At the SevenNet-l3i5 (machine-learned potential) level, Ga3InN3As (Cm) shows an energy of formation of -0.03 eV/atom. At the DFT (r2SCAN) level, a random substitutional alloy of LuV0.5As0.5O4 (I41/amd) shows an energy of formation of -2.91 eV/atom. According to DFT (r2SCAN), Zr4AuGa3 (Pmm2) has a mean Bader basin volume (Zr) of 16.1 Å³, a mean Bader basin volume (Au) of 27.0 Å³ and a mean Bader basin volume (Ga) of 21.9 Å³. At the DFT (r2SCAN) level, AlGa2La2 (P4/mbm) shows an electrons per atom (filled shells, La 5d) of 2.1, a band centre from the Fermi level (filled shells, La 5d) of -1.75 eV, an electrons per atom (filled shells, La 4f) of 0.1, a band centre from the Fermi level (filled shells, La 4f) of -1.08 eV, an electrons per atom (filled shells, Ga 4s) of 1.1 and a band centre from the Fermi level (filled shells, Ga 4s) of -6.00 eV. According to optB88-vdW, PtHfS4 (P-3m1) has a calculated smallest direct gap of 1.312 eV. At the vdW-DF-cx level, TiCu3LiS4 (P-43m) shows a calculated band gap of 1.55 eV. When it is measured, the band gap is 2.23 eV (powder, diffuse reflectance). At the DFT (r2SCAN) level, Sn4In2NiSc2 (Cmmm) (remark: metallic, and in good metals electrons carry most of the heat) shows a bulk over shear modulus of 1.84, a longitudinal sound speed of 4.22 km/s, a transverse sound speed of 2.37 km/s, a mean sound speed of 2.64 km/s, a Debye temperature of 279 K and a minimum lattice thermal conductivity of 0.63 W/(m K). At the hybrid DFT (HSE06) level, OsCsF6 (R-3m) shows a lattice constant a of 8.121 Å, a lattice constant c of 8.214 Å, a density of 4.641 g/cm³, a mean distance to the nearest neighbour of 2.052 Å, a shortest distance from Os to its first shell of neighbours of 1.892 Å and a longest distance from Os to its first shell of neighbours of 1.892 Å. According to r²SCAN+rVV10, Cs2H2Cl3F (Fmm2) has a nearest neighbours (H–F) of 0.99 Å, a nearest neighbours (H–Cl) of 1.55 Å and a nearest neighbours (Cs–F) of 3.42 Å. According to DD-RSH-CAM, Zr on La's site in Ba2LaSbO6 (R-3) has a transition level above valence band (+1/-1) of 5.29 eV, a transition level below conduction band (+1/-1) of 1.95 eV, a transition level above valence band (-1/-3) of 5.37 eV and a transition level below conduction band (-1/-3) of 1.87 eV. At the r²SCAN+rVV10 level, C12H10CuN2O6 (Cc) shows an energy above hull of 211 meV/atom, a cohesive energy of 5.14 eV/atom and a density of 1.99 g/cm³. At the SCAN level, TiBaSi3O9 (P-6c2) shows an isotropic shear modulus of 63.8 GPa, an isotropic Young's modulus of 162 GPa, an isotropic Poisson's ratio of 0.268, an elastic constant C11 of 192 GPa, an elastic constant C12 of 62.1 GPa and an elastic constant C13 of 80.6 GPa. At the PBEsol with spin–orbit coupling level, Ba2CuAu (Pmc21) shows a superconducting temperature at other mu star (0.10) of 0.00 K and a superconducting temperature at other mu star (0.16) of 0.00 K. According to DFT (r2SCAN), SrCaNi4Sn2 (P-6m2) has an absorption of a small sphere in water (400 to 700 nm) of 29 μm²/μm³ and an absorption of a small sphere in water (700 to 1350 nm) of 8.1 μm²/μm³. At the r²SCAN+rVV10 level, TeO3(01-12) [R-3c]/ScTaO4(010) [P2/c] shows a work of separation of 1.91 J/m², a shortest distance across of 1.94 Å and an interface dipole of 2.03 eV. At the DFT (r2SCAN) level, GaRh2LaP (P4/nmm) shows a unscreened plasma energy of free electrons of 4.08 eV, a least unscreened plasma energy over polarisations of 3.75 eV, a lowest plasmon of 14.54 eV, a sunlight absorbed by an opaque piece of 45 %, a daylight through a 10 nm film of 34 % and a width of hyperbolic range of 0.00 eV. At the r²SCAN+D3 level, ZrOTe (P4/nmm) shows an energy of formation of -2.40 eV/atom. According to DFT (r2SCAN), HgNaRb2F6 (I4/mmm) has a nearest neighbours (Hg–F) of 2.09 Å, a nearest neighbours (Na–F) of 2.21 Å and a nearest neighbours (Rb–F) of 3.05 Å. At the DFT (r2SCAN) level, CeNiSi2 (Cmcm) shows a density of 6.23 g/cm³. Experimentally, it has a density of 6.12 g/cm³ (CeNiSi2 type, X-ray density, X-ray diffraction). According to HSE03, AgZr2Sc2 (I4/mmm) has a volume of 22.4 Å³/atom. At the r²SCAN+U level, V2Gd5O12 (C2) (600 K) shows a frequency below which heat is carried (50%) of 57 cm-1 and a frequency below which heat is carried (90%) of 150 cm-1. According to r²SCAN with spin–orbit coupling, FeSn (C2/m) has a magnetic anisotropy constant of 0.53 MJ/m³, a magnetic anisotropy energy of 0.12 meV per magnetic atom, a magnetic anisotropy field of 1.7 T, a magnetic hardness parameter of 1.02 and a spin magnetisation of 0.80 T. According to r²SCAN+rVV10, ZrB12(110) [Fm-3m]/Gd2Sn2O7(110) [Fd-3m] has a shortest distance across of 1.36 Å and an interface dipole of 0.24 eV. According to r²SCAN with spin–orbit coupling, VAg3SeS3 (R3m) (remark: The undoped crystal's own electrons and holes change the coefficient by 10 μV/K or more up to 10¹⁸ per cm³ at 600 K and up to 10¹⁹ at 900 K, and the second set's often at heavier doping and lower temperature too. Those values hang on the gap, and on giving electrons and holes the same relaxation time. r2SCAN usually makes a gap too narrow. HSE06 gives these bands a gap of 1.67 eV) has a undoped conductivity over relaxation time (600 K) of 0.0072 ×10¹⁸ per Ω m s and a undoped conductivity over relaxation time (900 K) of 0.18 ×10¹⁸ per Ω m s.